compound	space group	system	theory	result	lab value
ordered Hf0.5Ti0.5Si2	F222	-	DFT-PBEsol	softest optical mode frequency at q = 0 (negative if unstable) 160.3 cm⁻¹; electron-phonon coupling strength λ 0.314; average distance an electron travels between collisions at room temperature 11.52 nm	-
rock-salt HfC	Fm-3m	+3% uniaxial strain along [001], other dimensions held	DFT-PBEsol	softest optical mode frequency at q = 0 (negative if unstable) 367.1 cm⁻¹; phonon-limited in-plane resistivity ρab at room temperature 14.72 μΩ cm; ρph(300 K) along c 17.21 μΩ cm; electron-phonon coupling strength λ 0.198; average distance an electron travels between collisions at room temperature 20.50 nm	unstrained HfC (Fm-3m): resistivity 37 μΩ cm (295 K, handbook value); unstrained HfC (rock salt, Fm-3m): resistivity 45 μΩ cm
β-Sn	I41/amd	-	DFT-PBEsol	softest optical mode frequency at q = 0 (negative if unstable) 44.30 cm⁻¹; phonon-limited in-plane resistivity ρab at room temperature 8.638 μΩ cm; ρph(300 K) along c 14.05 μΩ cm; electron-phonon coupling strength λ 0.786; average distance an electron travels between collisions at room temperature 9.091 nm	resistivity 9.013 μΩ cm (in the basal plane, 273 K), resistivity 13.08 μΩ cm (along c, 273 K), electron–phonon coupling constant 0.6 (by McMillan's formula)
Ru3 Ta1 Ti2	P4/mmm	-	DFT-PBEsol	softest optical mode frequency at q = 0 (negative if unstable) 94.85 cm⁻¹; phonon-limited in-plane resistivity ρab at room temperature 27.10 μΩ cm; ρph(300 K) along c 35.24 μΩ cm; electron-phonon coupling strength λ 0.558; average distance an electron travels between collisions at room temperature 8.890 nm	-
BaMg4	I4/mmm	-	MACE-MPA-0 (machine-learned potential)	softest optical mode frequency at q = 0 (negative if unstable) 65.00 cm⁻¹	-
ordered Sr0.5Ca0.5F2	R-3m	+1.5% biaxial strain in the (0001) plane	DFT-PBEsol	softest optical mode frequency at q = 0 (negative if unstable) 112.9 cm⁻¹	-
C1 Ti1 W1	I-4m2	-	DFT-PBEsol	softest optical mode frequency at q = 0 (negative if unstable) 120.5 cm⁻¹; phonon-limited in-plane resistivity ρab at room temperature 43.52 μΩ cm; ρph(300 K) along c 48.60 μΩ cm; electron-phonon coupling strength λ 0.388; average distance an electron travels between collisions at room temperature 3.659 nm	-
Mo1 Si1 Ti1	I41md	-	PET-OMat-S (machine-learned potential)	softest optical mode frequency at q = 0 (negative if unstable) -148.4 cm⁻¹	-
Ga1 N2 Y1	P3m1	-	DFT-PBEsol	softest optical mode frequency at q = 0 (negative if unstable) 119.1 cm⁻¹	-
Mo1 N2 Ta1	P63/mmc	-	DFT-PBEsol	softest optical mode frequency at q = 0 (negative if unstable) 114.0 cm⁻¹	-
ordered Ta0.75Nb0.25C	Cmmm	-	DFT-r2SCAN	softest optical mode frequency at q = 0 (negative if unstable) 73.69 cm⁻¹	-
ZrVSi2	P4/mmm	-	DFT-PBEsol	softest optical mode frequency at q = 0 (negative if unstable) 99.82 cm⁻¹	-
LiGa2Sn	Fm-3m	on the lattice of LiAg2Sn	rev-vdW-DF2	softest optical mode frequency at q = 0 (negative if unstable) 132.2 cm⁻¹	-
B2 RuAl	Pm-3m	+2.4% biaxial strain in the (001) plane, other dimensions held	DFT-PBE	softest optical mode frequency at q = 0 (negative if unstable) 274.6 cm⁻¹	-
C1 N1 Ti1 Zr1	P4/mmm	-	DFT-PBEsol	softest optical mode frequency at q = 0 (negative if unstable) 236.8 cm⁻¹	-
W4Nb	R-3m	-	DFT-PBEsol	softest optical mode frequency at q = 0 (negative if unstable) 161.4 cm⁻¹; phonon-limited in-plane resistivity ρab at room temperature 4.285 μΩ cm; ρph(300 K) along c 4.132 μΩ cm; electron-phonon coupling strength λ 0.204; average distance an electron travels between collisions at room temperature 22.99 nm	-